Within HSE06, zincospiroffite (Zn₂Te₃O₈) is found to have a calculated electronic band gap of 4.8 eV. Experimentally, it has a band gap of 3.75 eV (single crystal, optical absorption). Within r2SCAN+rVV10, Nd2O2(O2) [C2/m] is found to have a cell volume per atom of 14 Å3/atom. Within r2SCAN+U, lanthanum manganese hafnium oxide (LaMnHfO₅) [Pc] is found to have a density of 7.20 g/cm³ and a ΔE vs. competing phases of 67 meV atom⁻¹. Within r²SCAN, RuSbAs [P2₁/c] is found to have an energy above the hull (EAH) of 20 meV atom⁻¹, an atomisation energy per atom of 4.25 eV atom⁻¹, a density of 8.62 g/cm³ and a DFT+SOC formation energy of -0.347 eV atom⁻¹. In experiments on RuSbAs (loellingite, Pnnm), the density is 8.45 g/cm³ (298 K). Within r²SCAN, the (001) surface of Ba4AuSn11O16 [P1] is found to have an E_surf of 0.3 J m-2. Within LDA+U, uranium nitride chloride [P4/nmm] (+1% uniaxial strain along [001]) is found to have a largest on-site spin moment of 1.995 μB. Within r2SCAN+rVV10, Tl4TiS4 [P21/c] is found to have a calculated electronic band gap of 2.5 eV. Within PET-OMAD-S (machine-learned potential), lanthanum stannate [Fd3̄m] (-2% uniaxial strain along [001]) is found to have an energy relative to the unstrained structure of 3.813 meV atom⁻¹ and a uniaxial tensile stress (negative in compression) of -4.091 GPa. BiSb₃P₄S₄ [P1] was studied in r2SCAN+D4 (remark: doubtful: it includes the strain energy of another functional's geometry), where its ΔEf equals -0.1 eV atom⁻¹. lithium manganese chloride (LiMnCl₄) [P1̄] was studied in r2SCAN+U+rVV10, where its ΔEf equals -1.5 eV atom⁻¹. Within r²SCAN, Y₃Mg₃PdAu₂ intermetallic [P6̄2m] is found to have a modulus of elasticity in shear of 22.9 GPa, an E of 62.3 GPa, a Poisson's ratio of 0.36, a density of 6.94 g/cm³, a bulk modulus B of 76.4 GPa and an elastic anisotropy (universal index) of 0.80. indium(III) phosphate [P6₂22] was studied in PBEsol, where its calculated minimum direct band gap equals 3.236 eV. Ca2CuInO3S [P4/nmm] (on the lattice of Sr2CuInO3S) was studied in HSE06, where its calculated electronic band gap equals 1.3 eV. Within LAK, silver palladium oxide (Ag₂PdO₂) [Immm] is found to have a calculated electronic band gap of 0.3 eV. omeiite (OsAs2) [Pnnm] was studied in r2SCAN-L, where its ΔEf equals -0.2 eV atom⁻¹. Within r2SCAN+U shifted to the HSE06 gap, YUCl6 [R-3] is found to have a direct absorption onset at α = 1 μm⁻¹ of 3.01 eV, a calculated onset energy in excess of the band gap Eg of 0.01 eV, a direct absorption onset at α = 10 μm⁻¹ of 3.21 eV, a linear absorption coefficient (direct transitions, 589 nm) of 0.00 per μm and an ideal PCE at 0.5 μm absorber thickness (direct transitions only) of 4.4 %. Within r²SCAN, sodium platinum rhodium oxide (NaPtRhO₄) [Imma] is found to have a mh* (∥ a) of 4.2 m_0, a mh* (∥ c) of 10 m_0 and a m*h,b of 14 m_0. Within r²SCAN, YBiCu₂O₂S₂ [P4mm] is found to have a per-axis rms displacement of Y atoms from equilibrium at 0 K of 0.037 Å, a per-axis rms displacement of Bi atoms from equilibrium at 0 K of 0.031 Å, a per-axis rms displacement of Cu atoms from equilibrium at 0 K of 0.058 Å, a per-axis rms displacement of O atoms from equilibrium at 0 K of 0.054 Å and a per-axis rms displacement of S atoms from equilibrium at 0 K of 0.053 Å. Within r²SCAN, NbVPt6 [P4/mmm] is found to have a Nb spin moment magnitude (with SOC) of 0.15 μB, a V spin moment magnitude (with SOC) of 1.99 μB and a total spin magnetization with SOC of 2.22 μB per formula unit. Within r2SCAN+rVV10 with HSE06 band edges, the monolayer MoSe₂/NiSi₂ (111) interface (remark: this method failed a lab check: a barrier's change between two contacts, against spectra) is found to have an n-SBH of 0.710 eV and a p-SBH of 1.09 eV. zinc tin phosphide (ZnSnP₁₄) [Pnma] was studied in r²SCAN, where its calculated energy gap including spin-orbit interaction equals 1.43 eV. Experiment gives ZnSnP14 (Pnma) a band gap of 1.6 eV. Within HSE06, tin silicide (Sn₅Si₇) [Cm] (at 1.5 GPa) is found to have a cell volume per atom of 27 Å3/atom. A neutral Ca vacancy in Ca3In2Si3O12 [Ia-3d] (Ca-rich) was studied in r²SCAN, where its formation energy before geometry optimization equals 11.31 eV and its Δμ_tot equals 2 μB. Within r²SCAN, lanthanum nickel germanide (LaNiGe₃) [Cmmm] is found to have a maximum ρλ over the transport axes of 57.6 ×10⁻¹⁶ Ω m².